DFT results

[optB88-vdW] scheelite-type BaMoO4 [I41/a] (remark: without LO-TO splitting): ω_max(Γ) = 875 1/cm [experiment: highest zone-centre phonon 892 cm⁻¹ (spontaneous Raman)]
[r2SCAN+D3(BJ)-ATM] BaMgOS [P6₃mc] (remark: without LO-TO splitting): ω_max(Γ) = 654 1/cm
[PET-MAD-S 1.6 (machine-learned potential)] InAl₃P₃Bi [P3m1] (remark: without LO-TO splitting): ω_max(Γ) = 442 1/cm
[r2SCAN+U] Ba3Fe3SbSi2O14 [P321] (remark: without LO-TO splitting): ω_max(Γ) = 987 1/cm
[HSE] TiNbRu3Ga [Amm2] (remark: without LO-TO splitting): ω_max(Γ) = 298 1/cm
[PET-OMat-S (machine-learned potential)] Y₃AsTe₂ [P-3m1] (remark: without LO-TO splitting): ω_max(Γ) = 200 1/cm
[PET-MAD-S 1.6 (machine-learned potential)] WMoC [P-3m1] (remark: without LO-TO splitting): ω_max(Γ) = 611 1/cm
[r²SCAN] Ti₃Fe [Immm] (remark: without LO-TO splitting): ω_max(Γ) = 288 1/cm
[GGA-PBEsol] Ti₆AuPd [Pm-3] (remark: without LO-TO splitting): ω_max(Γ) = 296 1/cm
[HSE] Sc₂AsBi [P6₃/mmc], at 1.5 GPa (remark: without LO-TO splitting): ω_max(Γ) = 267 1/cm
[r²SCAN] Cu₂InAlSe₃S [P1] (remark: without LO-TO splitting): ω_max(Γ) = 403 1/cm
[MACE-MPA-0 (machine-learned potential)] Tl2PBi [I-42d], on the lattice of In2PBi (remark: without LO-TO splitting): ω_max(Γ) = 270 1/cm